At the DFT (r2SCAN) level, the lanthanum ruthenium germanide La₈RuGe₂ (C2/m, monoclinic) shows a theoretical band gap of 0.0 eV.
At the DFT (r2SCAN) level, the La-Sc-Mg compound La₄ScMg₃ (P4/mmm, tetragonal) shows a bulk modulus of 35 GPa.
At the r²SCAN+rVV10 level, the cesium rubidium yttrium sulfide CsRbY₂S₄ (P6̄m2, hexagonal) shows an electrons per atom (filled shells, Cs 5p) of 5.9, a band centre from the valence band top (filled shells, Cs 5p) of -7.91 eV, an electrons per atom (filled shells, Rb 4p) of 6.0, a band centre from the valence band top (filled shells, Rb 4p) of -10.07 eV, an electrons per atom (filled shells, Y 4d) of 1.7 and an electrons per atom (filled shells, S 3p) of 5.0.
At the DFT (r2SCAN) level, AuCu3-type LuPd₃ shows a formation energy of -0.9 eV/atom.
According to r²SCANh, Na₃GaP₂O₈ (C2/m, monoclinic) has a theoretical smallest direct gap of 6.200 eV.
At the hybrid DFT (HSE06) level, an Al vacancy defect in Al₁₁O₁₅N (P1, triclinic) (crystallographic site 1a located at 0.27, 0.75, 0.74) shows a transition level above valence band (+1/0) of 0.31 eV, a transition level below conduction band (+1/0) of 5.65 eV, a transition level above valence band (-2/-3) of 4.01 eV and a transition level below conduction band (-2/-3) of 1.94 eV.
Measurements on ZnAl2S4 (Fd-3m) find a volume of 17.88 Å³/atom (diffraction). According to DFT (r2SCAN), ZnAl2S4 (Cmc21) has a volume of 23 Å³/atom.
According to r²SCAN+SOC, free carriers (electrons) in AgCuCdSiTe₄ (I4̄, tetragonal) (remark: The undoped crystal's own electrons and holes change the coefficient by 10 μV/K or more up to 10¹⁸ per cm³ at 900 K, and the second set's often at heavier doping and lower temperature too. Those values hang on the gap, and on giving electrons and holes the same relaxation time. r2SCAN usually makes a gap too narrow. HSE06 gives these bands a gap of 0.96 eV) has a Seebeck coefficient at 300 K (doping 1e+18 per cm³) of -221 μV/K, a Seebeck coefficient at 300 K (doping 1e+19 per cm³) of -130 μV/K and a Seebeck coefficient at 300 K (doping 1e+20 per cm³) of -62 μV/K.